[r2SCAN+rVV10] CsCuNpTe3 (space group Cmcm): mean atomic volume = 35 Å3/atom
[SevenNet-l3i5 (machine-learned potential)] Al₃Cu₂NiScY₂ (space group Amm2): mean atomic volume = 18 Å3/atom
[r2SCAN+rVV10] K3Ag3Sb2 (space group R-3m): hole effective mass in the ab plane = 1.1 m_0, hole effective mass along [001] = 0.87 m_0
[r2SCAN+U shifted to the HSE06 gap] V(BF4)2 (space group C2/c): E_onset (direct absorption, α = 1/μm) = 8.96 eV, calculated onset energy in excess of the band gap E_g = 3.68 eV, E_onset (direct absorption, α = 10/μm) = 10.75 eV, α_dir(589 nm) = 0.00 per μm, ideal solar conversion efficiency of a 0.5 micron thick PV cell without phonon-assisted absorption = 0.0 %
[r2SCAN+rVV10] Ba2SnBiP (space group P21/m): optical absorption per unit volume of a small spherical particle in water between 400 and 700 nm = 11 μm²/μm³, optical absorption per unit volume of a small spherical particle in water between 700 and 1350 nm = 2.7 μm²/μm³
[DD-RSH-CAM] Rb2NaAl6F21 (space group C2), F vacancy, site 4c at 0.14 0.72 0.12 (remark: By its imaginary polar vibration the perfect crystal would distort at 0 K, and these numbers are for the undistorted form): trap level E_t − E_v (+/0) = 10.97 eV, trap depth E_c − E_t (+/0) = 3.60 eV, trap level E_t − E_v (0/-) = 11.95 eV, trap depth E_c − E_t (0/-) = 2.63 eV
[DD-RSH-CAM] BaGeTeO₆ (space group P-6c2), Al substituting for Ge (remark: further charges may be stable): trap level E_t − E_v (0/-) = 2.71 eV, trap depth E_c − E_t (0/-) = 4.26 eV
[r2SCAN shifted to the HSE06 gap] Bi2Ge3S6 (space group C2/m): calculated onset energy in excess of the band gap E_g = 0.24 eV, E_onset (direct absorption, α = 10/μm) = 1.94 eV, α_dir(589 nm) = 19 per μm, ideal solar conversion efficiency of a 0.5 micron thick PV cell without phonon-assisted absorption = 21.7 %
[LDA] NbZnAgO₄ (space group I-4): calculated min. direct gap = 2.555 eV
[PBE] AuCu3-type Al₃U: mean atomic volume = 20 Å3/atom; vs experiment: volume 19.23 Å³/atom (diffraction)
[r2SCAN+SOC] ruarsite (RuAsS) (remark: The undoped crystal's own electrons and holes change the coefficient by 10 μV/K or more up to 10¹⁹ per cm³ at 900 K, and the second set's often at heavier doping and lower temperature too. Those values hang on the gap, and on giving electrons and holes the same relaxation time. r2SCAN usually makes a gap too narrow. HSE06 gives these bands a gap of 1.51 eV): thermopower of the undoped material at 600 K assuming DOS-proportional scattering = -380 uV/K, thermopower of the undoped material at 900 K assuming DOS-proportional scattering = -221 uV/K
[r2SCAN+rVV10] amorphous silicon lanthanum magnesium potassium oxide (Si₀.₆₄La₀.₂₂Mg₀.₀₈K₀.₀₆O₁.₇₂) (remark: a learned potential made the glass; this method failed its lab check; its conductivities tend to be low): κ_AF at 100 K = 0.361 W/mK, κ_AF at 150 K = 0.484 W/mK, κ_AF at 200 K = 0.568 W/mK, κ_AF at 250 K = 0.629 W/mK, κ_AF at 400 K = 0.737 W/mK, κ_AF at 500 K = 0.776 W/mK
[LDA] AlGa₂CuLa (space group I-4m2): DOS within ~0.2 eV of E_F = 0.262 states/eV per atom
[r2SCAN's bands and phonons, by Fröhlich's formula] chalcopyrite AgAlS2 (space group I-42d): larger of the electron and hole Fröhlich coupling constants, using r2SCAN phonons = 1.3
[r²SCAN] CoMn₃ (space group P4/mmm) (remark: metallic, and in good metals electrons carry most of the heat): Pugh's ratio B/G = 1.40, longitudinal sound velocity = 5.49 km s⁻¹, S-wave velocity V_S = 3.32 km s⁻¹, average sound velocity = 3.67 km s⁻¹, θ_Debye = 463 K, minimum lattice contribution to the thermal conductivity = 1.2 W/mK
[r²SCAN] BiHf₂Sb (space group P4mm): CIELAB lightness = 74, redness (a*) = 0.00, color parameter b* = 2, C*_ab = 2